{"formula": "silver gold strontium oxide AgAuSrO2", "sg": "C2/c", "xc": "DFT-PBEsol", "computed E_gap [eV]": 1.54}
{"formula": "ordered Cd0.75Zn0.25S", "sg": "R-3m", "xc": "B1WC", "computed E_gap [eV]": 1.03}
{"formula": "Rb2Cu2STe", "sg": "Amm2", "xc": "DD-RSH-CAM", "computed E_gap [eV]": 3.43}
{"formula": "calcium silver antimonide Ca2AgSb", "sg": "Fm-3m", "xc": "DFT-HSE06", "computed E_gap [eV]": 0.00}
{"formula": "calcium copper phosphide CaCu4P2", "sg": "R-3m", "case": "+0.5% biaxial strain in the (0001) plane", "xc": "HISS", "computed E_gap [eV]": 0.00}
{"formula": "strontium lead oxide Sr4Pb3O10", "sg": "I4/mmm", "xc": "DFT-HSE06", "computed E_gap [eV]": 0.74}
{"formula": "yttrium bismuth hafnium oxide YBiHf2O8", "sg": "P2", "xc": "DFT-PBEsol", "computed E_gap [eV]": 1.75}
{"formula": "lithium lutetium oxide Li4Lu2O5", "sg": "Cmmm", "xc": "DFT-HSE06", "computed E_gap [eV]": 4.42}
{"formula": "Sc2SiSe (11-20) surface", "sg": "R-3m", "case": "7.6 Å film", "xc": "vdW-DF2", "computed E_gap [eV]": 0.00}
{"formula": "cadmium tin nitride CdSnN2", "sg": "I-42d", "xc": "DFT-HSE06", "computed E_gap [eV]": 0.58}
{"formula": "AgInGeSe2S2", "sg": "C2", "xc": "DFT-HSE06", "computed E_gap [eV]": 2.30}
{"formula": "Y3PSbAs", "sg": "Pmmn", "case": "2 + 2 superlattice", "xc": "DFT-HSE06", "computed E_gap [eV]": 0.00}
{"formula": "sodium plutonium fluoride Na2PuF6", "sg": "Immm", "xc": "DFT-HSE06", "computed E_gap [eV]": 3.56}
{"formula": "cubic Mg2Si", "xc": "DFT-PBE", "computed E_gap [eV]": 0.22, "expt.": "band gap = 0.77 eV (antifluorite, 0 K, indirect)"}
{"formula": "lanthanum magnesium silicide La2Mg6Si3", "sg": "P-62m", "xc": "DFT-r2SCAN", "computed E_gap [eV]": 0.00}
{"formula": "chromium tungsten osmium sulfide CrW5Os2S8", "sg": "P1", "xc": "DFT-HSE06", "remark": "doubtful", "computed E_gap [eV]": 0.23}
{"formula": "palladium telluride Pd4Te", "sg": "Fdd2", "case": "(010) slab, 13.2 Å film", "xc": "DFT-PBEsol", "computed E_gap [eV]": 0.00}
{"formula": "magnesium tungsten nitride Mg3WN4", "sg": "Pmn21", "xc": "an optimally tuned hybrid with spin-orbit coupling", "computed E_gap [eV]": 5.25}
{"formula": "Mg-Ag-Al compound Mg2AgAl", "sg": "P63/mmc", "case": "on the lattice of Mg2CuAl", "xc": "DFT (LDA)", "computed E_gap [eV]": 0.00}
{"formula": "lithium magnesium platinum oxide LiMgPtO4", "sg": "Imma", "xc": "DFT-r2SCAN", "computed E_gap [eV]": 0.00}
{"formula": "HgInSI", "sg": "P3m1", "xc": "DFT-HSE06", "computed E_gap [eV]": 1.53}
{"formula": "C4H11NO2Te", "sg": "Pmn21", "case": "at 1.5 GPa", "xc": "optB88-vdW", "computed E_gap [eV]": 2.69}
{"formula": "Co-In compound CoIn2", "sg": "Fddd", "case": "+1.5% uniaxial strain along [001], other dimensions held", "xc": "DFT-r2SCAN", "computed E_gap [eV]": 0.00}
{"formula": "YCr2Si2C", "sg": "P4/mmm", "xc": "DFT-r2SCAN", "computed E_gap [eV]": 0.00}
{"formula": "(Ga0.9375Sc0.0625)2O3", "sg": "C2/m", "case": "randomly mixed alloy", "xc": "DFT-HSE06", "computed E_gap [eV]": 4.28}
{"formula": "C12H10CdN2O4", "sg": "I4122", "xc": "DFT-HSE06", "computed E_gap [eV]": 4.02}
{"formula": "ordered Sn0.125Si0.875", "sg": "Pmm2", "case": "at 1 GPa", "xc": "HSE12", "computed E_gap [eV]": 1.02}
{"formula": "ordered Ba0.2Sr0.4Ca0.4Te", "sg": "C2/m", "xc": "DFT-PBEsol", "computed E_gap [eV]": 1.39}
{"formula": "strontium manganese cadmium antimonide Sr8Mn15CdSb16", "sg": "Cm", "xc": "r²SCAN+rVV10", "computed E_gap [eV]": 0.35}
{"formula": "ferroelectric orthorhombic HfO2", "case": "at 2.5 GPa", "xc": "DFT-HSE06", "computed E_gap [eV]": 6.08, "expt.": "HfO2 (P21/c) at ambient pressure: band gap = 5.9 eV"}
{"formula": "thallium lead sulfide Tl2Pb2S3", "sg": "C2/m", "xc": "r²SCAN+rVV10+SOC", "computed E_gap [eV]": 0.37}
{"formula": "Co2N", "sg": "Pnnm", "xc": "DFT-HSE06", "computed E_gap [eV]": 0.00}